Simulation summary

DFT-r2SCAN run on Ca2 Ga2 Sr1 (space group P4/mbm) finished: absolute value of eQV_zz/h at the calcium nucleus = 2.23 MHz, position of the highest-frequency peak in the calcium NQR spectrum = 0.474 MHz, zz component of the Ga electric-field-gradient tensor in its principal axis system = -6.58 ×10²¹ V/m², quadrupole asymmetry parameter for gallium = 0.84, absolute value of eQV_zz/h at the gallium nucleus = 27.2 MHz, position of the highest-frequency peak in the gallium NQR spectrum = 15.1 MHz
r2SCAN+rVV10 run on LiYI4 (space group C2/m) finished: Li–I nearest-neighbor distance = 2.98 angstrom, Y–I nearest-neighbor distance = 2.98 angstrom
r2SCAN+U run on MgMn2O4 (magnesium manganite) (space group Cm) finished: B/G ratio = 2.54, longitudinal sound velocity = 7.54 km/s, transverse sound velocity = 3.83 km/s, average speed of sound = 4.30 km/s, θ_D = 580 K, minimum lattice thermal conductivity = 1.7 W/mK
DFT-r2SCAN run on Nd1 Pd1 Sb2 (space group P4/nmm) finished: elastic constant C11 = 119 GPa, elastic constant C12 = 47.9 GPa, elastic constant C13 = 52.3 GPa, elastic constant C33 = 105 GPa, elastic constant C44 = 31.9 GPa, elastic constant C66 = 33.3 GPa
DFT-r2SCAN run on N4 Sn1 Sr4 (space group P-1) finished: shear modulus G = 33.8 GPa, E = 88.1 GPa, Poisson ratio (ν) = 0.30, ρ = 5.01 g/cm3, bulk modulus (K) = 73.5 GPa, Ranganathan–Ostoja-Starzewski anisotropy index = 0.88
r2SCAN+rVV10 run on Fm-3m Pt(100)/P63/mmc NiSb(10-10) interface, lattice match 4 finished: ideal work of separation (W_sep) = 2.95 J/m2, minimum interfacial distance = 2.44 angstrom, contact potential difference Φ(Pt) − Φ(NiSb) = 1.03 eV
r2SCAN+U run on spinel LiCrGeO4 (space group Imma) finished: energy above the convex hull = 0.0 meV/atom, ρ = 4.68 g/cm3; vs expt.: LiCrGeO4 (spinel, Fd-3m): density = 4.72 g/cm³ (X-ray density)
r2SCAN+rVV10 run on Cs3BiBr6 (cesium hexabromobismuthate(III)) (space group P42/m) finished: electron density-of-states effective mass = 0.88 mₑ, effective DOS N_c (T = 300 K) = 2.1e+19 cm⁻³, CB1–CB2 separation = 0.09 eV, effective hole mass = 5.6 mₑ, effective hole mass for density of states calculations = 9.2 mₑ, N_V (300 K) = 7e+20 cm⁻³
DFT-HSE06 run on Bi1 Cu1 S3 Sr1 (space group P21/m) finished: calculated smallest valence-to-conduction band separation at the same k-point = 1.88 eV, calculated band gap with SOC = 1.20 eV, calculated smallest direct gap including spin–orbit coupling (SOC) = 1.21 eV
DFT-r2SCAN run on Nb4SnC2Bi (space group P-6m2) finished: 4d-projected electron count per Nb site in the occupied bands = 4.2, DOS-weighted average of E − E_F over occupied Nb 4d states = -3.29 eV, 5s-projected electron count per Sn site in the occupied bands = 1.4, DOS-weighted average of E − E_F over occupied Sn 5s states = -7.98 eV, 5p-projected electron count per Sn site in the occupied bands = 2.7, DOS-weighted average of E − E_F over occupied Sn 5p states = -3.46 eV
DFT-HSE06 run on half-Heusler TiIrSb finished: calculated E_g = 1.7 eV; vs expt.: optical gap = 2.4 eV (diffuse reflectance)
PET-MAD-S 1.6 (machine-learned potential) run on As3 Pb1 V12 (space group Fm-3) finished: modulus of rigidity (Hill average) = 101.0 GPa, Hill Young's modulus E_H = 256.6 GPa, elastic constant C11 = 361.0 GPa, elastic constant C12 = 99.76 GPa, elastic constant C44 = 84.90 GPa, Poisson's ratio ν_H in the Hill approximation = 0.271
r2SCAN+U run on F8 Rb3 W1 (space group Cmc21) finished: magnitude of m_s(W) with SOC = 0.47 μB, total spin moment M_spin with spin–orbit coupling (SOC) = 0.99 μB per formula unit
r2SCAN + spin-orbit coupling run on Ag1 Bi1 S4 Zr1 (space group Imma), conduction electrons (remark: The undoped crystal's own electrons and holes change the coefficient by 10 μV/K or more up to 10¹⁸ per cm³ at 900 K, and the second set's often at heavier doping and lower temperature too. Those values hang on the gap, and on giving electrons and holes the same relaxation time. r2SCAN usually makes a gap too narrow. HSE06 gives these bands a gap of 1.32 eV) finished: S (600 K, doping 1e+18 cm⁻³) = -552 μV/K, S (600 K, doping 1e+19 cm⁻³) = -357 μV/K, S (600 K, doping 1e+20 cm⁻³) = -184 μV/K, S (600 K, doping 1e+21 cm⁻³) = -48 μV/K
DFT-r2SCAN run on Mg8 Pt2 Zn1 (space group Immm) finished: CIELAB lightness L* = 85, a* value = 0.00, CIELAB b* (+ yellow, − blue) = -2, C*_ab = 2
DFT-r2SCAN run on orthorhombic yttrium nickelate, (121) slab finished: E_surf = 1.4 J/m2